MgCdS2 [P3m1] by r2SCAN shifted to the HSE06 gap → n_∞ 2.12, ion-clamped dielectric constant 4.48, index of refraction n for 589 nm light 2.21, Δn (long-wavelength limit) 0.017, birefringence at 589 nm 0.014, ν_d 16
NaV2O4 [Pnma] by r²SCAN → volume 10.0 Å³/atom; vs observed: NaV2O4 (C2/c): volume 11.58 Å³/atom (293 K, diffraction)
C28H26N4O8 [P-1] by r2SCAN+rVV10 → volume 8.8 Å³/atom
h-boron nitride [P63/mmc], Be_B-V_B pair by PBE0 (remark: Be_B–v_B(-4) may not be converged; Be_B–v_B can rearrange into a lower defect; v_B(-3) may not be converged; v_B can rearrange into a lower defect) → binding energy E_b ((Be_B–V_B)^-4 from Be_B^-1 + V_B^-3, > 0 is attractive) -1.49 eV
ethanedioic acid [Pbca] by r2SCAN+rVV10 → C44 11.6 GPa, C55 19.5 GPa, C66 44.7 GPa
In2S3 [R-3c] by r²SCAN → hull distance 21 meV per atom, cohesive energy E_c 3.48 eV per atom, volumetric mass density 4.85 g cm⁻³; vs observed: In2S3 (I41/amd): cohesive energy 3.45 eV per atom (heats of formation); In2S3 (β, I41/amd): density 4.61 g/cm³
CuFe3Cr8S16 [P-4m2] by r²SCAN → partial DOS of Cu 3d states at E_F per eV and Cu atom 0.074, partial DOS of Fe 3d states at E_F per eV and Fe atom 1.93, partial DOS of Cr 3d states at E_F per eV and Cr atom 0.13, partial DOS of S 3p states at E_F per eV and S atom 0.063
Sc5MgAs6 [C2/m] by r²SCAN → optical absorption per unit volume of a small spherical particle in water between 400 and 700 nm 13 μm²/μm³, optical absorption per unit volume of a small spherical particle in water between 700 and 1350 nm 6.2 μm²/μm³
TiPt6Zn(0 0 1) [P4/mmm] by r²SCAN → surface energy 1.94 J/m²
La2ZnO4 [Pnma] by r²SCAN → maximum polar LO phonon wavenumber 673 cm⁻¹
Mg2CdTe3 [Cc] by phonons at Γ and the response to a field (r2SCAN+rVV10) → zero-frequency dielectric constant ε(0) given to AMSET 8.1, effective polar-optical-phonon (POP) energy 27 meV
sodium arsenide [P63/mmc], Mg_Na center, 2b lattice site, (x, y, z) = (0, 0, 0.25), growth limit where this defect forms most easily by r2SCAN with HSE06 band edges → E_form at the VBM (q = +1) -0.80 eV, E_form at the VBM (q = 0) -0.07 eV